{"compound": "delafossite silver indium oxide", "space_group": "#166", "system": "+3% biaxial strain in the (0001) plane", "method": "PBEsol", "mean atomic volume [Å³ per atom]": 15.2, "observed": "unstrained AgInO2 (R-3m): volume = 14.63 Å³/atom (diffraction)"}
{"compound": "CrB-type NbB", "space_group": "Cmcm", "method": "PBEsol", "mean atomic volume [Å³ per atom]": 11.2, "observed": "volume = 11.39 Å³/atom (diffraction)"}
{"compound": "Be3H4F2", "space_group": "#1", "method": "r2SCAN", "mean atomic volume [Å³ per atom]": 10.5}
{"compound": "Lu3Pu2B4", "space_group": "P-3m1", "method": "PBE", "mean atomic volume [Å³ per atom]": 15.9}
{"compound": "L12 ScAl3", "space_group": "Pm-3m", "method": "r2SCAN", "mean atomic volume [Å³ per atom]": 17.0}
{"compound": "Ga3AlP4", "space_group": "Amm2", "system": "+1% biaxial strain in the (001) plane", "method": "PW91", "mean atomic volume [Å³ per atom]": 21.4}
{"compound": "W7Mo", "space_group": "#200", "method": "GFN1-xTB (tight binding)", "mean atomic volume [Å³ per atom]": 17.9}
{"compound": "Cu5ZnO8", "space_group": "I-4m2", "method": "r2SCAN", "mean atomic volume [Å³ per atom]": 10.0}
{"compound": "cadmium iodide (CdI2)", "space_group": "#62", "method": "r2SCAN+rVV10", "mean atomic volume [Å³ per atom]": 35.9, "observed": "CdI2 (P3m1): volume = 35.48 Å³/atom (diffraction)"}
{"compound": "shandite Rh3Sn2S2", "space_group": "R-3m", "method": "r2SCAN+rVV10", "mean atomic volume [Å³ per atom]": 17.5}
{"compound": "B20 PtAl", "system": "at 6 GPa", "method": "r2SCAN", "mean atomic volume [Å³ per atom]": 14.1}
{"compound": "aluminum thiophosphate (AlPS4)", "space_group": "#16", "method": "r2SCAN+rVV10", "mean atomic volume [Å³ per atom]": 25.2, "observed": "volume = 23.99 Å³/atom (diffraction)"}
{"compound": "delta-molybdenum mononitride", "space_group": "#186", "method": "r2SCAN", "mean atomic volume [Å³ per atom]": 10.1, "observed": "volume = 10.01 Å³/atom (diffraction)"}
{"compound": "Cu5Sn2S7", "space_group": "C2", "method": "PBE", "mean atomic volume [Å³ per atom]": 20.1, "observed": "volume = 19.59 Å³/atom (293 K, diffraction)"}
{"compound": "MgAl2GeN4", "space_group": "#82", "method": "PET-OMAD-S (machine-learned potential)", "mean atomic volume [Å³ per atom]": 11.1}
{"compound": "α-lithium iodate", "method": "PBE", "mean atomic volume [Å³ per atom]": 14.1, "observed": "volume = 13.44 Å³/atom (diffraction)"}
{"compound": "SrCd2As2", "space_group": "#164", "method": "PBEsol", "mean atomic volume [Å³ per atom]": 25.1}
{"compound": "LiCuO2", "space_group": "#12", "method": "PET-OMAD-S (machine-learned potential)", "mean atomic volume [Å³ per atom]": 9.3}
{"compound": "ScIrB2", "space_group": "#62", "method": "r2SCAN", "mean atomic volume [Å³ per atom]": 11.3}
{"compound": "CsRbSn2", "space_group": "C2/c", "method": "r2SCAN", "mean atomic volume [Å³ per atom]": 46.9}
{"compound": "Mn2TiGa", "space_group": "#225", "method": "r2SCAN", "mean atomic volume [Å³ per atom]": 14.2}
{"compound": "Li2PtAl", "space_group": "F-43m", "method": "PBE", "mean atomic volume [Å³ per atom]": 13.8, "observed": "volume = 13.47 Å³/atom (diffraction)"}
{"compound": "rhombohedral bismuth(III) selenide", "method": "PBEsol", "mean atomic volume [Å³ per atom]": 28.3, "observed": "volume = 28.38 Å³/atom (diffraction)"}
{"compound": "platinum ditelluride (PtTe2)", "space_group": "#164", "method": "rev-vdW-DF2", "mean atomic volume [Å³ per atom]": 25.1, "observed": "volume = 24.43 Å³/atom (diffraction)"}
{"compound": "KBOS", "space_group": "P-6", "method": "LDA", "mean atomic volume [Å³ per atom]": 21.6}
{"compound": "cubic lanthanum dihydride", "system": "at 2.5 GPa", "method": "PBEsol", "mean atomic volume [Å³ per atom]": 14.1, "observed": "LaH2 (Fm-3m) at ambient pressure: volume = 15.09 Å³/atom (diffraction)"}
{"compound": "Ca2Ni3Ge2Si2", "space_group": "#63", "method": "r2SCAN", "mean atomic volume [Å³ per atom]": 16.5}
{"compound": "AgAuTe", "space_group": "#63", "system": "-3% uniaxial strain along [001]", "method": "PBEsol", "mean atomic volume [Å³ per atom]": 24.0}
{"compound": "B2 MgAg", "space_group": "Pm-3m", "method": "LDA", "mean atomic volume [Å³ per atom]": 16.9, "observed": "volume = 17.64 Å³/atom (diffraction)"}
{"compound": "GaBAs2", "space_group": "#115", "method": "SCAN", "mean atomic volume [Å³ per atom]": 17.8}
{"compound": "Pd3AgH", "space_group": "#221", "method": "r2SCAN", "mean atomic volume [Å³ per atom]": 12.9}
{"compound": "BaPt2Zn3In6", "space_group": "#191", "method": "r2SCAN", "mean atomic volume [Å³ per atom]": 22.4}